Calculated properties

compound & space group & system & theory & remark & result & experiment \\
\hline
a-Si$_{0.52}$B$_{0.48}$O$_{x}$N$_{y}$ (N/(N+O) = 0.21) & - & - & r2SCAN+rVV10 & a learned potential made the glass & mean Z*_B 2.07 e; mean Z*_N -1.85 e; mean Z*_O -1.64 e; mean Z*_Si 3.22 e & - \\
Zn3FeCr8S16 & R3m & at 600 K & r2SCAN & - & 50% quantile of the κ$_{L}$-weighted phonon frequency distribution for a 100 nm grain size 71 1/cm; 90% quantile of the κ$_{L}$-weighted phonon frequency distribution for a 100 nm grain size 166 1/cm & - \\
trigonal Np$_{2}$CdTl$_{3}$O$_{9}$ & P$\bar{3}$m1, trigonal & - & r2SCAN+U & - & total magnetic moment per atom 0.00 μB per atom & - \\
hexagonal La$_{2}$RbCsO$_{4}$ & P$\bar{6}$m2, hexagonal & - & r2SCAN+D3(BJ) & - & volume 20.2 Å³/atom & - \\
hexagonal GaInO$_{3}$ & P6$_{3}$/mmc, hexagonal & - & HSE06 & - & theoretical largest energy gap near the Fermi level 3.246 eV; theoretical occupied-unoccupied gap 3.246 eV & GaInO3 (β-Ga2O3 type, C2/m): band gap 3.3 eV (approximate) \\
orthorhombic Ga$_{3}$Rh$_{2}$Y & Cmcm, orthorhombic & - & r2SCAN & - & CIELAB lightness L* 77; CIELAB red-green coordinate a* 6; CIELAB b* 12; chroma (C*$_{ab}$) 13 & - \\
rhombohedral Sb$_{4}$Te$_{3}$ & R$\bar{3}$m, rhombohedral & for T = 300 K & r2SCAN+rVV10 & - & Λ$_{median}$ of heat-carrying phonons 9.8 nm; median velocity of the phonons responsible for heat conduction 1.3 km s⁻¹; median heat-carrier lifetime 8.1 ps & - \\
Y3SbO7 & P-1 & - & r2SCAN & - & distance to the convex hull 0.0 meV/atom; atomisation energy per atom 6.41 eV/atom; mass density 5.70 g/cc; E$_{form}$ (SOC) -3.239 eV/atom & - \\
HgScCl3 & R-3 & - & r2SCAN+rVV10 & - & average electron effective mass 4.10 m0 & - \\
C8H6Br2O2 & P21/c & - & r2SCAN+rVV10 & - & average QTAIM atomic volume of C 9.4 Å³; average QTAIM atomic volume of H 5.2 Å³; average QTAIM atomic volume of O 16.1 Å³; average QTAIM atomic volume of Br 36.8 Å³ & - \\
rhombohedral NiF$_{3}$ & R$\bar{3}$, rhombohedral & (11$\bar{2}$0) slab, d$_{slab}$ = 12.0 Å & HISS & - & maximum site-projected spin moment 0.966 Bohr magnetons & - \\
triclinic Sn$_{2}$CeCsBr$_{8}$ & P$\bar{1}$, triclinic & - & HSE06 & - & theoretical VBM–CBM gap 3.70 eV & - \\
orthorhombic C$_{6}$H$_{10}$N$_{2}$O$_{4}$ & Ibam, orthorhombic & - & r2SCAN+rVV10 & - & distance to the convex hull 146 meV/atom; atomisation energy per atom 4.63 eV/atom; mass density 1.70 g/cc & - \\
rhombohedral NiYGe$_{2}$ & R$\bar{3}$m, rhombohedral & - & PBEsol & - & electronic DOS in a window of about ±0.2 eV centered on the Fermi energy 0.332 states/eV per atom; average v$_{F}$ 5.906 10⁵ m/s; Hill-averaged shear modulus G$_{H}$ 51.11 GPa; aggregate Young's modulus Y (VRH) 133.2 GPa; elastic tensor component C$_{11}$ 213.8 GPa; elastic tensor component C$_{12}$ 87.30 GPa & - \\
orthorhombic BeY$_{2}$O$_{4}$ & Pnma, orthorhombic & - & r2SCAN & - & volume 13.0 Å³/atom & volume 12.98 Å³/atom (diffraction) \\
rhombohedral Zn$_{3}$HgSe$_{2}$Te$_{2}$ & R3m, rhombohedral & +1% uniaxial strain parallel to [1$\bar{1}$00] & HSE06 & - & volume 27.7 Å³/atom & - \\